Computed values

We ran PBEsol on zinc-blende aluminium phosphide (+2% (001) biaxial strain) and found that its volume is 20.8 Å³/atom.
When MnAuIn [F-43m] is calculated with r²SCAN, the volume is 21.3 Å³/atom.
We ran PBEsol on Mo2H [P-31m] and found that its volume is 11.0 Å³/atom.
We ran PBEsol on Zr2CN [P4/mmm] and found that its volume is 12.3 Å³/atom.
When NaMg2InTe4 [Pmn21] is calculated with r²SCAN+rVV10, the volume is 35.5 Å³/atom.
We ran r²SCAN+rVV10 on thallium(I) selenite [P321] and found that its volume is 20.0 Å³/atom.
When Gd2MgHg [Fm-3m] is calculated with r²SCAN, the volume is 26.7 Å³/atom.
When LuPd2B2C [I4/mmm] is calculated with r²SCAN, the volume is 12.4 Å³/atom.
We ran r²SCAN+rVV10 on LiMnScSe3 [P6322] and found that its volume is 19.8 Å³/atom.
When fluorite-type strontium chloride is calculated with r²SCAN, the volume is 28.6 Å³/atom. In experiments on SrCl2 (Fm-3m), the volume is 28.23 Å³/atom (diffraction).
We ran PET-MAD-S 1.6 (machine-learned potential) on 2H-SiC [P63mc] (-1.2% uniaxial strain along [0001]) and found that its volume is 10.3 Å³/atom. When unstrained SiC (P63mc) is measured, the volume is 10.34 Å³/atom (diffraction).
When LiLuRh2 [Fm-3m] is calculated with PBEsol, the volume is 15.2 Å³/atom.
When CaZn2Sb2 [P-3m1] (-0.5% biaxial strain in the (0001) plane) is calculated with SevenNet-l3i5 (machine-learned potential), the volume is 26.1 Å³/atom. As measured, unstrained CaZn2Sb2 (P-3m1) has a volume of 25.50 Å³/atom (diffraction).
We ran Tersoff (force field) on hexagonal-diamond germanium [P63/mmc] (at 1.5 gigapascals) and found that its volume is 22.2 Å³/atom. Measurements on Ge (Fd-3m) at ambient pressure find a volume of 22.64 Å³/atom (298 K, diffraction).
We ran r²SCAN on RhIn3 [P42/mnm] and found that its volume is 22.2 Å³/atom.
We ran HSEsol on 2H-lead diiodide and found that its volume is 42.7 Å³/atom. Experiment gives it a volume of 41.79 Å³/atom (diffraction).
We ran r²SCAN on Sr3Zn5Al [P-62m] and found that its volume is 25.4 Å³/atom.
When Zr3CN [R3m] is calculated with PET-OMat-S (machine-learned potential), the volume is 15.2 Å³/atom.
We ran vdW-DF on rock-salt magnesia (-1% (110) biaxial strain) and found that its volume is 9.8 Å³/atom. In experiments on unstrained MgO (Fm-3m), the volume is 9.34 Å³/atom (diffraction).
When Li2MgPb [F-43m] is calculated with PBEsol, the volume is 20.1 Å³/atom. Experimentally, Li2MgPb (Fm-3m) has a volume of 19.49 Å³/atom (diffraction).
We ran r²SCAN on B2 TiOs [Pm-3m] and found that its volume is 14.6 Å³/atom. In experiments on it, the volume is 14.47 Å³/atom (diffraction).
When TlAgV2O6 [C2/c] is calculated with r²SCAN, the volume is 15.5 Å³/atom. As measured, it has a volume of 15.63 Å³/atom (diffraction).
We ran r²SCAN on CaVN2 [P4/nmm] and found that its volume is 12.8 Å³/atom.
We ran r²SCAN on CuIr [P4/mmm] and found that its volume is 13.1 Å³/atom.
We ran MACE-MPA-0 (machine-learned potential) on NaLiSb2Se4 [Pmm2] (m/n superlattice, m = 1, n = 1) and found that its volume is 25.5 Å³/atom.
We ran WC on RhCuAl2 [Fm-3m] and found that its volume is 13.1 Å³/atom.
When Sr2MgAl2 [Immm] is calculated with r²SCAN, the volume is 30.3 Å³/atom.
When ScAl2GaN4 [R-3m] is calculated with LDA, the volume is 9.1 Å³/atom.
When Li2VO3 [C2/m] is calculated with r²SCAN+U, the volume is 8.6 Å³/atom.
When YCo2BeSi [P4/mmm] is calculated with r²SCAN, the volume is 13.9 Å³/atom.
We ran r²SCAN on KEuGe2O6 [P4/mmm] and found that its volume is 10.8 Å³/atom. As measured, KEuGe2O6 (C2/c) has a volume of 14.78 Å³/atom (293 K, diffraction).
When B1 strontium selenide (-2.4% (001) biaxial strain) is calculated with PBEsol, the volume is 28.6 Å³/atom. When unstrained SrSe (Fm-3m) is measured, the volume is 30.23 Å³/atom (diffraction).